{"formula": "CaC2-I", "sg": "I4/mmm", "xc": "mBJ", "calculated band gap [eV]": 2.78}
{"formula": "Cs2MgSnH6", "sg": "Fm-3m", "xc": "HSE06", "calculated band gap [eV]": 0.58}
{"formula": "ZrSeS", "sg": "P-3m1", "lab value": "band gap = 1.46 eV (single crystal, n-type, approximate)", "xc": "HSE06", "calculated band gap [eV]": 1.32}
{"formula": "4H-SiC", "sg": "P6_3mc", "case": "initial space group P63mc", "lab value": "band gap = 3.3 eV (4H)", "xc": "HSE06@PBE", "calculated band gap [eV]": 3.19}
{"formula": "ordered Cd0.5Zn0.5Te", "sg": "R3m", "xc": "HSE06", "calculated band gap [eV]": 1.69}
{"formula": "Ra2BiNbO6", "sg": "I4/m", "xc": "HSE06", "calculated band gap [eV]": 3.37}
{"formula": "Li3NbO4", "sg": "C2", "xc": "HSE06", "calculated band gap [eV]": 4.64}
{"formula": "ordered Mg0.5Zn0.5Se", "sg": "R-3m", "case": "under uniaxial strain of -3.6% in the [0001] direction", "xc": "HSE06@PBE", "calculated band gap [eV]": 1.03}
{"formula": "NaCaCrH6", "sg": "F-43m", "xc": "r2SCAN", "calculated band gap [eV]": 3.08}
{"formula": "LiI", "sg": "Fm-3m", "lab value": "band gap = 6.4 eV", "xc": "WC+SOC", "calculated band gap [eV]": 3.79}
{"formula": "B4 MgSe", "lab value": "MgSe (zincblende, F-43m): band gap = 4.0 eV", "xc": "HSE06", "calculated band gap [eV]": 3.69}
{"formula": "K4MgTe3O12", "sg": "R-3m", "xc": "DD-RSH-CAM with spin-orbit coupling", "calculated band gap [eV]": 5.30}
{"formula": "PdPt2S6", "sg": "P2_1/c", "xc": "HSE06", "calculated band gap [eV]": 2.28}
{"formula": "WMo3Se2Te6", "sg": "P3m1", "xc": "r2SCAN", "calculated band gap [eV]": 0.37}
{"formula": "zinc-blende BeS", "sg": "F-43m", "case": "at 3 GPa", "lab value": "BeS (F-43m) at ambient pressure: band gap = 5.5 eV", "xc": "HSE06@PBE", "calculated band gap [eV]": 4.00}
{"formula": "CaCl2", "sg": "Fm-3m", "lab value": "CaCl2 (Pnnm): band gap = 10.5 eV (single crystal, XPS and quantum yield)", "xc": "r2SCAN", "calculated band gap [eV]": 5.39}
{"formula": "LiZnI5", "sg": "P1", "xc": "DD-RSH-CAM with spin-orbit coupling", "calculated band gap [eV]": 3.25}
{"formula": "SrThN2", "sg": "P6_3/mmc", "xc": "HSE06", "calculated band gap [eV]": 1.81}
{"formula": "Ti3MoAs2", "sg": "P21/m", "xc": "r2SCAN", "calculated band gap [eV]": 0.00}
{"formula": "Y2GaAlN4", "sg": "Cm", "xc": "PBE", "calculated band gap [eV]": 1.39}
{"formula": "Ta2WCN2", "sg": "P-6m2", "xc": "r2SCAN", "calculated band gap [eV]": 0.00}
{"formula": "ScInAlN3", "sg": "P3m1", "case": "at the lattice parameters of ScInGaN3", "xc": "PBE", "calculated band gap [eV]": 1.72}
{"formula": "LiSrGe2", "sg": "Pnma", "xc": "PBE", "calculated band gap [eV]": 0.00}
{"formula": "PmO(NO3)", "sg": "Pmmn", "xc": "HSE06", "remark": "4f levels left out", "calculated band gap [eV]": 3.94}